Calculations on RhPtP (space group Pcca) with DFT-r2SCAN yield a field gradient Vzz (Rh) of -1.32 ×10²¹ V/m², a field gradient's asymmetry (Rh) of 0.36, a field gradient Vzz (P) of -1.48 ×10²¹ V/m² and a field gradient's asymmetry (P) of 0.24.
With MACE-MPA-0 (machine-learned potential), we obtain for a neutral O vacancy (3-fold site) in K3CaHP2O8 (space group C2/m) (30-atom cell, from the pure elements) a formation energy of 4.94 eV.
Calculations on Rh5PdAl4 (space group No. 123) with DFT-r2SCAN yield a nearest neighbours (Rh–Al) of 2.49 Å and a nearest neighbours (Rh–Pd) of 2.79 Å.
With DFT-r2SCAN, we obtain for Ca2Fe2Ge2C (space group No. 12) a volume of 17.1 Å³/atom.
With vdW-DF3-opt1, we obtain for BeHg3S4 (space group No. 215) (-1.2% biaxial strain in the (001) plane) (remark: doubtful: the gap is so narrow that the bands may be inverted) a hole mass (harmonic mean over directions) of 0.853 m_e.
With DFT-r2SCAN, we obtain for Rb2PdF6 (space group No. 186) an energy above hull of 0.0 meV/atom, a cohesive energy of 3.55 eV/atom and a density of 4.35 g/cm³.
With HSE06 with spin–orbit coupling, we obtain for holes in SrS (space group No. 221) a highest power factor over relaxation time (300 K) of 14 ×10¹⁰ W/(m K² s), a highest power factor over relaxation time (600 K) of 40 ×10¹⁰ W/(m K² s) and a highest power factor over relaxation time (900 K) of 84 ×10¹⁰ W/(m K² s).
With r2SCAN+rVV10 shifted to the HSE06 gap, we obtain for Sc3SeBr4Cl3 (space group No. 156) a refractive index at long wavelengths of 2.04, an electronic permittivity of 4.17, a refractive index at 589 nm of 2.13, a birefringence at long wavelengths of 0.091, a birefringence at 589 nm of 0.116 and a Abbe number of 15.
With r2SCAN+U, we obtain for NaCaFe2Si4O12 (space group No. 1) a mean Bader basin volume (Na) of 8.0 Å³, a mean Bader basin volume (Ca) of 11.6 Å³, a mean Bader basin volume (Fe) of 8.4 Å³, a mean Bader basin volume (Si) of 2.8 Å³ and a mean Bader basin volume (O) of 14.4 Å³.
Calculations on Sc3InAlN5 (space group No. 160) (+1.5% biaxial strain in the (10-10) plane, other dimensions held) with DFT-r2SCAN (remark: doubtful) yield a mean electron effective mass of 0.50 m_e.
With HSE06 with spin–orbit coupling, we obtain for negative charge carriers (e⁻) in Wadsley–Roth Nb12WO33 a highest power factor over relaxation time (300 K) of 4.7 ×10¹⁰ W/(m K² s), a highest power factor over relaxation time (600 K) of 7.8 ×10¹⁰ W/(m K² s) and a highest power factor over relaxation time (900 K) of 11 ×10¹⁰ W/(m K² s).
With DFT-r2SCAN, we obtain for amorphous W75Hf11Ni8Si6 (remark: a learned potential made the glass) a density of 16.699 g/cm³, a mean coordination of 12.59, a mean bond length of 2.870 Å and a formation energy of 0.241 eV/atom.
With DFT-r2SCAN, we obtain for Sr2MgZn3Ge4 (space group No. 115) a formation energy of -0.45 eV/atom.
Calculations on Hf2SbTe2 (space group No. 11) with r2SCAN+rVV10 yield a states at the Fermi level of 0.49 per eV per atom.
With DFT-r2SCAN, we obtain for Nd3FeGaS7 (space group No. 173) a mean phonon frequency (Nd) of 104 cm-1, a mean phonon frequency (Fe) of 131 cm-1, a mean phonon frequency (Ga) of 188 cm-1 and a mean phonon frequency (S) of 236 cm-1.
Calculations on RbHo2Cu3S5 (space group No. 63) with DFT-r2SCAN yield a rms displacement at 298 K (Rb, a) of 0.128 Å, a rms displacement at 298 K (Rb, b) of 0.118 Å, a rms displacement at 298 K (Rb, c) of 0.117 Å, a rms displacement at 298 K (Ho, a) of 0.081 Å, a rms displacement at 298 K (Ho, b) of 0.092 Å and a rms displacement at 298 K (Ho, c) of 0.080 Å.
With BLYP, we obtain for Li2RhO3 (space group No. 71) a density of states within about 0.2 eV of the Fermi level of 0.507 states/eV per atom.
With SevenNet-0 (machine-learned potential), we obtain for Na2ZnO2 (space group No. 166) (remark: doubtful: it relaxed to a cell whose proportions differ from the given one's by over 8%; without LO-TO splitting) a highest zone-center phonon frequency of 419 cm-1.
With DFT-r2SCAN, we obtain for NaPbO(AsO4) (space group No. 15) a hole mass (at 19° from c) of 2.2 m_e, a hole mass (at 19° from the normal to the bc plane) of 4.5 m_e and a hole mass (along b) of 10 m_e.
With PET-OMat-S (machine-learned potential), we obtain for LaRu2In2B (space group No. 123) a bulk modulus of 121 GPa.
Calculations on olivine-type BeAl2O4(100) covered by hexagonal BeO(10-10) with r2SCAN+rVV10 yield a work of separation of 2.94 J/m², a shortest distance across of 1.64 Å and an interface dipole of -0.337 eV.
With r2SCAN+rVV10, we obtain for BeGa2Te4 (space group No. 82) a hole mass (in the ab plane) of 0.40 m_e and a hole mass (along c) of 0.51 m_e.
With DFT-r2SCAN, we obtain for Hf3Co2Ni (space group Cmmm) a sizes of spin moments (with spin-orbit coupling, Co) of 1.44 μB, a sizes of spin moments (with spin-orbit coupling, Ni) of 0.36 μB and a net spin moment (with spin-orbit coupling) of 0.58 μB per formula unit.
With DFT-PBEsol, we obtain for TaVMoS6 (space group No. 156) a calculated band gap of 0.00 eV.
Calculations on Sc4FeGa12 (space group No. 229) with DFT-r2SCAN yield a reflectance (450 nm) of 59 %, a reflectance (550 nm) of 56 %, a reflectance (633 nm) of 59 % and a reflectance (650 nm) of 60 %.
With DFT-HSE06, we obtain for LiAgMn2Br6 (space group No. 146) a sizes of the largest moments within atomic spheres (Mn) of 4.54 μB.
Calculations on Ti3PtAl2C (space group No. 227) with DFT-r2SCAN yield a permittivity at 633 nm (ε1) of -0.46 and a permittivity at 633 nm (ε2) of 20.
With r2SCAN with HSE06 band edges, we obtain for S-site N (NS) in CoSbS3 (space group No. 62) (site 4c at 0.28 0.25 0.21, in the growth that favours it most) a formation energy with Fermi level at valence band top (charge +1) of 3.13 eV, a formation energy with Fermi level at valence band top (charge 0) of 2.99 eV and a formation energy with Fermi level at valence band top (charge -1) of 3.00 eV.
With DFT-r2SCAN, we obtain for Zr2Ni3AgAl2 (space group No. 156) a resistivity times mean free path along worst axis of 74.5 ×10⁻¹⁶ Ω m².
Calculations on TiAl2 (space group No. 65) (at 3 GPa) with DFT-r2SCAN yield a lattice constant a of 3.882 Å, a lattice constant b of 11.98 Å, a lattice constant c of 3.957 Å, a density of 3.675 g/cm³, a mean distance to the nearest neighbour of 2.701 Å and a shortest distance from Ti to its first shell of neighbours of 2.700 Å. When TiAl2 (Cmmm) is measured, a = 3.959, b = 12.094 Å (diffraction, on the paper's own axes). When TiAl2 (I41/amd) at ambient pressure is measured, the density is 3.512 g/cm³ (X-ray density).
Calculations on In2GeTe (space group No. 122) with r2SCAN with spin–orbit coupling (remark: The undoped crystal's own electrons and holes change the coefficient by 10 μV/K or more up to 10¹⁸ per cm³ at 300 K, up to 10¹⁹ at 600 K and up to 10¹⁹ at 900 K, and the second set's often at heavier doping and lower temperature too. Those values, of which some even have their sign reversed, hang on the gap, and on giving electrons and holes the same relaxation time. r2SCAN usually makes a gap too narrow. HSE06 gives these bands a gap of 0.36 eV) yield a undoped Seebeck coefficient with scattering by density of states (300 K) of -153 μV/K, a undoped Seebeck coefficient with scattering by density of states (600 K) of -69 μV/K and a undoped Seebeck coefficient with scattering by density of states (900 K) of -49 μV/K.
With DFT-r2SCAN, we obtain for AcScUO6 (space group P-31c) a formation energy of -3.63 eV/atom.